DFT results

Q: What does PBE0 give for Al-site Hf paired with a vacant Al site in rhombohedral LAO (remark: a level of Hf_Al–v_Al may be missing)?
A: The binding energy Eb for (Hf_Al-Va_Al) (q = -2) from Hf_Al (q = +1) + Va_Al (q = -3) (energy released on pairing) is 0.16 eV.

Task: estimate the optB86b-vdW result for RbFeMo2O8 (P-3m1).
Answer: Fe spin moment 3.77 μ_B
As measured, RbFeMo2O8 (P-3) has an ordered moment of 3.9 μB (for Fe, 2 K, neutron diffraction).

Task: estimate the r²SCAN result for hexagonal YCu₄Zn intermetallic (No. 187).
Answer: formation energy -0.22 eV/atom

Task: estimate the r²SCAN result for Sc14HfNb (Amm2).
Answer: Nb quadrupolar coupling constant CQ (absolute value) 34.9 MHz and highest NQR transition frequency for Nb 5.50 MHz

Task: estimate the r2SCAN+U result for monoclinic V₂MoF₈ (vanadium molybdenum fluoride) (No. 12).
Answer: average on-site IFC (V) 294 N/m, average on-site IFC (Mo) 386 N/m and average on-site IFC (F) 118 N/m

Q: What does r²SCAN give for triclinic ordered Ba₀.₇₅Sr₀.₂₅MoO₄ (No. 1) (remark: signs depend on the cell's orientation)?
A: The Pockels coefficient r33 is 0.25 pm/V, the Pockels coefficient r61 is -0.24 pm/V, the Pockels coefficient r12 is -0.21 pm/V, the Pockels coefficient r23 is -0.17 pm/V, the Pockels coefficient r42 is -0.16 pm/V and the Pockels coefficient r22 is 0.13 pm/V.

Q: What does r2SCAN+rVV10 give for Pb2GeSbS5 (Cmc21)?
A: The mean Bader effective charge QB of Pb is 1.11 e, the mean Bader effective charge QB of Ge is 1.10 e, the mean Bader effective charge QB of Sb is 1.21 e and the mean Bader effective charge QB of S is -0.91 e.

Task: estimate the r2SCAN+rVV10 result for Pt₂Ge₃(100)/Zr(10-10).
Answer: minimum distance across the interface d_min 2.58 Å

Q: What does r²SCAN give for cubic Ca₃NaSiS₃ (No. 217)?
A: The ρ is 2.37 g/cm^3, the energy relative to competing phases is 89 meV atom⁻¹ and the cohesive energy is 4.38 eV/atom.

Task: estimate the HSE result for tetragonal Ca₃SnSe₄ (calcium tin selenide) (No. 123) (-0.8% biaxial strain parallel to (001)).
Answer: εzz (z normal to the (001) plane) 0.263 %

Q: What does r²SCAN give for Sr2Cu(AsO4)2 (C2/m)?
A: The largest phonon frequency in the Brillouin zone is 931 cm⁻¹, the highest long-wavelength LO phonon frequency ωLO is 919 cm⁻¹, the first moment of the normalized phonon density of states is 360 cm⁻¹, the θD (from mean phonon frequency) is 690 K, the largest gap in the phonon spectrum is 199 cm⁻¹ and the zero-point vibrational energy is 66.9 meV atom⁻¹.

Q: What does r2SCAN+rVV10 give for TlCaBiI6 (P312)?
A: The mean atomic volume is 44.3 Å³/atom.

Task: estimate the r²SCAN result for monoclinic Ru₂Y₂CP₂ (No. 12) (remark: metallic, and in good metals electrons carry most of the heat).
Answer: B/G ratio 2.06, speed of sound (longitudinal) 5.88 km s⁻¹, shear sound velocity 3.19 km s⁻¹, mean sound speed 3.56 km s⁻¹, characteristic Debye temperature Θ 417 K and κL,min 1.1 W/(m K)

Task: estimate the r²SCAN result for monoclinic EuB₂H₆ (No. 12).
Answer: magnetization 1.06 T

Q: What does r²SCAN give for PdCu2Au6 (C2/m)?
A: The ρλ figure of merit along the worst transport axis is 11.4 ×10⁻¹⁶ Ω m².

Q: What does r²SCAN give for cubic FeBe₅ intermetallic (No. 216)?
A: The maximum local magnetic moment is 2.30 μ_B, the magnetization is 0.00 T, the abs((N_↑ − N_↓)/(N_↑ + N_↓)) at EF is 0.00 % and the FM stabilisation energy against the most favourable competing order is -63 meV per magnetic atom.

Task: estimate the r2SCAN+rVV10 and r2SCAN result for triclinic Ga₂ZnTe₂Se₂ (No. 1).
Answer: hole–LO-phonon Fröhlich coupling αh 0.582, polaronic binding energy of a hole 16 meV and average longitudinal optical (LO) phonon energy 27 meV

Task: estimate the r²SCAN result for hexagonal AgAuGa intermetallic (No. 187).
Answer: real part of the dielectric constant at a wavelength of 633 nm -19 and imaginary relative permittivity (2nk) at 633 nm 21

Task: estimate the HSE result for Cu in an interstitial position in celestine (strontium sulfate) (remark: further charges may be stable).
Answer: (+2/+1) defect level above the top of the valence band 1.69 eV, (+2/+1) defect level below the bottom of the conduction band 6.41 eV, (+1/−1) defect level above the top of the valence band 5.39 eV and (+1/−1) defect level below the bottom of the conduction band 2.70 eV

Task: estimate the GGA-PBEsol result for monoclinic Al₄NP₃ (No. 8).
Answer: hole effective mass (harmonic mean over directions) 0.366 m0, polycrystalline shear modulus in the Voigt-Reuss-Hill approximation 52.16 GPa, VRH-averaged elastic modulus E 133.4 GPa, frequency of the highest optical mode at Γ in the computed cell 629.1 cm⁻¹, ν (Hill average) 0.279 and hardness (Vickers, empirical estimate) 7.877 GPa

Q: What does r2SCAN+rVV10 give for ZrW₂(111)/cubic ZrO₂(111) (remark: this method failed a lab check: work of separation)?
A: The ideal work of separation (W_sep) is 2.32 J m-2.

Task: estimate the r²SCAN result for triclinic SrLiP₃O₉(001) (No. 2) (O-terminated, with P, O, O and 2 O beneath).
Answer: position of filled surface states above the valence band edge 1.30 eV and mean of the two principal surface stresses (tension positive) 0.5 N/m

Task: estimate the r2SCAN+rVV10 result for SrCaMgSbP (Cmc21).
Answer: VB1–VB2 splitting 0.20 eV

Task: estimate the r2SCAN+rVV10 result for orthorhombic RbHf₂Se₆ (rubidium hafnium selenide) (No. 71).
Answer: magnetic moment 0.00 Bohr magnetons per atom